DFT results

## cesium silver titanium sulfide (Cs2Ag2TiS4) (P42/mcm)
r2SCAN+rVV10 results
calculated Eg: 1.75 eV
lab value: band gap 2.44 eV (optical absorption)

## scandium indium nitride (ScInN2) (I41/amd)
DD-RSH-CAM results
calculated Eg: 2.36 eV

## strontium gold germanide (Sr5Au2Ge2) (Cmce)
HSE results
calculated Eg: 0.00 eV

## Cu2Al2Si5Se6S4 (C2)
HSE results
calculated Eg: 2.35 eV